Calculated properties

Formula  Symmetry  Case  Functional  Remark  Average volume per atom [Å³ per atom]  expt.
CdHgZn2Se4  P-42m  -  LDA  -  24.7  -
scheelite-type SrWO4  -  -  r²SCAN  -  14.7  -
hexagonal KScPo2  No. 194  -  PET-MAD-S 1.6 (machine-learned potential)  -  34.7  -
hexagonal BCl3  No. 176  at 1 gigapascals  r²SCAN+D3(BJ)-ATM  -  23.2  BCl3 (P63/m) at ambient pressure: volume 26.21 Å³/atom (diffraction)
tetragonal LaRuGa  No. 129  -  r²SCAN  -  22.9  -
cubic Li4UO2N2  No. 229  -  HSE  -  11.7  -
orthorhombic LaCrO3  -  -  GGA-PBEsol  not the ground state  11.6  volume 11.68 Å³/atom (11 K, diffraction)
orthorhombic LaPdAl  No. 57  -  r²SCAN  -  21.9  -
tetragonal NaFeP  No. 129  at 1.5 gigapascals  r²SCAN  -  15.4  -
CaI4  P-1  -  r²SCAN+rVV10  -  39.8  -
Co3PdNi4  Cm  -  EAM (force field)  -  11.6  -
Ru2Nb2C3  C2/m  +2% biaxial strain in the (010) plane  GGA-PBEsol  -  11.9  -
trigonal Re6RuOs  No. 164  -  r²SCAN  -  14.4  -
cubic Na3Cd4F12  No. 204  -  r²SCAN  -  15.1  -
monoclinic K2Cu5(OH)4Cl8·2H2O  No. 7  -  r²SCAN  -  15.4  K2Cu5H8Cl8O6 (P21/c): volume 15.51 Å³/atom (diffraction)
orthorhombic BaCaTi2O6  No. 38  -  rigid-ion Morse (force field)  doubtful  12.1  -